{"compound": "Y3VO5(OH)3", "space_group": "P21/m", "system": "at 300 K", "method": "r2SCAN+U", "frequency below which phonons contribute 50% of κ_L [cm-1]": 62}
{"compound": "C18H13ClN2O", "space_group": "P-1", "method": "r2SCAN+rVV10 shifted to the HSE06 gap", "refractive index in the long-wavelength limit": 2.00, "optical dielectric constant": 3.99, "refractive index at a wavelength of 589 nm": 2.43, "long-wavelength birefringence": 0.731, "optical anisotropy Δn (589 nm)": 1.511, "direct optical absorption onset E_onset at 1 μm⁻¹ [eV]": 2.14}
{"compound": "monoclinic Hf3MgN6Zr2", "space_group": "C2/m", "method": "r2SCAN meta-GGA", "spectral reflectance R(λ) at 450 nm [%]": 36, "spectral reflectance R(λ) at 550 nm [%]": 73, "spectral reflectance R(λ) at 633 nm [%]": 77, "spectral reflectance R(λ) at 650 nm [%]": 77}
{"compound": "rhombohedral Co2Ni7Sc3", "space_group": "R-3m", "method": "r2SCAN meta-GGA", "magnetization M [μB per atom]": 0.37}
{"compound": "trigonal Bi2O6Sr", "space_group": "P-31m", "method": "HSE06 hybrid DFT", "theoretical E_g^dir [eV]": 2.91, "theoretical electronic band gap E_g with SOC included [eV]": 2.81, "theoretical smallest direct gap including spin–orbit coupling (SOC) [eV]": 2.94, "experiment": "optical gap 2.0 eV (diffuse reflectance)"}
{"compound": "orthorhombic Ce3NiS6", "space_group": "Cmc21", "method": "r2SCAN meta-GGA", "Ce 5d electron count per atom (filled states)": 1.9, "Ce 4f electron count per atom (filled states)": 1.1, "Ce 4f-band center vs. E_F (occupied states) [eV]": -0.63, "Ni 3d electron count per atom (filled states)": 8.4, "Ni 3d-band center vs. E_F (occupied states) [eV]": -2.98, "S 3p electron count per atom (filled states)": 4.6}
{"compound": "Nd2MgNi2", "space_group": "P4/mbm", "method": "r2SCAN meta-GGA", "unscreened Drude ħω_p [eV]": 3.29, "lowest principal unscreened plasma frequency [eV]": 3.13, "lowest volume plasmon energy E_p [eV]": 12.75, "−ε_1/ε_2 at 633 nm": 0.26, "solar absorptance at zero transmittance [%]": 36, "visible light transmittance of a 10 nm film [%]": 21}
{"compound": "rhombohedral AsClSr2", "space_group": "R-3m", "method": "HSE12", "theoretical band gap [eV]": 2.31}
{"compound": "orthorhombic FeTiV2", "space_group": "Immm", "method": "r2SCAN meta-GGA", "absorption cross section per unit volume of a small sphere in water from 400 to 700 nm [μm²/μm³]": 9.1, "absorption cross section per unit volume of a small sphere in water from 700 to 1350 nm [μm²/μm³]": 3.0}
{"compound": "tetragonal B4Ir4Nd", "space_group": "P42/n", "method": "r2SCAN meta-GGA", "absorption cross section per unit volume of a small sphere in water from 400 to 700 nm [μm²/μm³]": 12, "absorption cross section per unit volume of a small sphere in water from 700 to 1350 nm [μm²/μm³]": 4.8}
{"compound": "CoW/HfO2 stack", "method": "r2SCAN with HSE06 band edges", "remark": "a learned potential made the glass; doubtful", "p-type barrier height [eV]": 3.637}
{"compound": "monoclinic FeO6PbTe2", "space_group": "C2/c", "method": "r2SCAN+U+rVV10", "Te 5s electron count per atom (filled states)": 1.3, "Te 5s-band center vs. VBM (occupied states) [eV]": -9.27, "Te 5p electron count per atom (filled states)": 2.0, "Te 5p-band center vs. VBM (occupied states) [eV]": -5.26, "O 2p electron count per atom (filled states)": 5.0, "O 2p-band center vs. VBM (occupied states) [eV]": -3.75}
{"compound": "Bi2MgIrO6", "space_group": "P21/c", "method": "r2SCAN meta-GGA", "magnetization M [μB per atom]": 0.10}
{"compound": "Cd2SnGeAs4", "space_group": "I-4", "system": "at 300 K", "method": "r2SCAN+rVV10", "lattice thermal conductivity [W/(m K)]": 6.8, "lattice contribution to thermal conductivity in the isotopically pure limit [W/(m K)]": 6.9, "lattice thermal conductivity of a polycrystal with 100 nm grains [W/(m K)]": 2.7, "thermal diffusivity due to phonons [mm²/s]": 4.6, "constant-volume volumetric heat capacity ρc_v [MJ/(m³ K)]": 1.49, "heat-capacity-weighted anharmonic linewidth-to-frequency ratio in percent": 1.4}
{"compound": "monoclinic Ba2In2Pd", "space_group": "C2/m", "method": "r2SCAN meta-GGA", "elastic stiffness C11 [GPa]": 38.4, "elastic stiffness C12 [GPa]": 25.1, "elastic stiffness C13 [GPa]": 20.5, "elastic stiffness C22 [GPa]": 39.3, "elastic stiffness C23 [GPa]": 27.7, "elastic stiffness C33 [GPa]": 61.3}
{"compound": "orthorhombic O4SnSr2", "space_group": "Cmce", "method": "HSE06 hybrid DFT", "theoretical E_g^dir [eV]": 4.72, "experiment": "optical gap 4.6 eV (roughly, at an unstated temperature, by optical absorption)"}
{"compound": "monoclinic Cu4MnS7Si2", "space_group": "C2", "system": "at a temperature of 300 K", "method": "r2SCAN meta-GGA", "percentage ratio of third-order to harmonic forces under classical thermal sampling": 20, "Γ_4ph as a percentage of Γ_total for heat-carrying phonons": 13, "Wigner coherence term as a percentage of total κ_L": 4}
{"compound": "monoclinic AlCrN4Zn3", "space_group": "P21/c", "method": "r2SCAN+rVV10", "crystallographic density D_x [g cm⁻³]": 5.75, "decomposition energy ΔE_d (compound minus competing phases) [meV atom⁻¹]": 83, "cohesive energy E_c [eV per atom]": 4.07}
{"compound": "rhombohedral In2Pt7Sr3", "space_group": "R-3m", "method": "r2SCAN meta-GGA", "real part of the dielectric constant at a wavelength of 633 nm": -5.5, "ε″(633 nm)": 18}
{"compound": "rhombohedral B24Br4Cs9K3O40", "space_group": "R3m", "method": "PBE0", "magnetization M [μB per atom]": 0.00}
{"compound": "rhombohedral BiO12Sc6", "space_group": "R-3", "method": "r2SCAN meta-GGA", "density of states at the Fermi level with spin-orbit coupling [per eV per atom]": 0.39}
{"compound": "Sr3Zn4Si2", "space_group": "C2/m", "system": "at 6 GPa", "method": "r2SCAN meta-GGA", "density of states within about 0.2 eV of the Fermi energy [states/eV per atom]": 0.379}
{"compound": "junction between Na0.5Ag0.5NbO3 and LaAlO3 on a (001) Na0.5Ag0.5NbO3 substrate", "method": "a dielectric-dependent hybrid + spin-orbit coupling", "hole barrier from Na0.5Ag0.5NbO3 into LaAlO3 [eV]": 0.636, "theoretical E_g(Na0.5Ag0.5NbO3) [eV]": 2.486, "theoretical E_g(LaAlO3) [eV]": 5.332}
{"compound": "tetragonal Ba4O10Ru3", "space_group": "I4/mmm", "method": "r2SCAN meta-GGA", "N(E_F) [per eV per atom]": 0.19}
{"compound": "tetragonal Cd5S4Te(130) slab", "space_group": "I-4", "method": "r2SCAN+rVV10", "surface formation energy [J/m²]": 0.65}
{"compound": "rhombohedral UCmO4", "space_group": "R-3m", "method": "r2SCAN+U", "formation energy per atom [eV per atom]": -3.66}
{"compound": "B2 PdZr(110) slab", "space_group": "Pm-3m", "system": "top layer PdZr, then PdZr", "method": "r2SCAN meta-GGA", "surface formation energy [J/m²]": 1.46}
{"compound": "orthorhombic Br4Ca2Cl2KNa", "space_group": "Amm2", "method": "TM", "formation energy per atom [eV per atom]": -2.19}
{"compound": "monoclinic Cd2HgS3", "space_group": "Cc", "method": "a thermal average over PBEsol's bands (fitted to HSE06's)", "electron conductivity effective mass (HSE06) [mₑ]": 0.147}
{"compound": "tetragonal La3N6Ta2", "space_group": "I4/mmm", "method": "r2SCAN meta-GGA", "single-axis rms displacement u_rms (La, 298 K) [angstrom]": 0.072, "single-axis rms displacement u_rms (Ta, 298 K) [angstrom]": 0.054, "single-axis rms displacement u_rms (N, 298 K) [angstrom]": 0.090}
{"compound": "cubic Br3SbSr3", "space_group": "I4132", "method": "HSE06 hybrid DFT", "theoretical band gap [eV]": 2.16}
{"compound": "orthorhombic N2SiZn", "space_group": "Pna21", "method": "derived from AMSET without the carriers' screening of phonons (r2SCAN's bands fitted to HSE06's, with spin-orbit coupling), and from the phonons' Boltzmann equation (r2SCAN)", "peak n-type ZT at 900 K with the lattice thermal conductivity scaled from 300 K": 0.0199}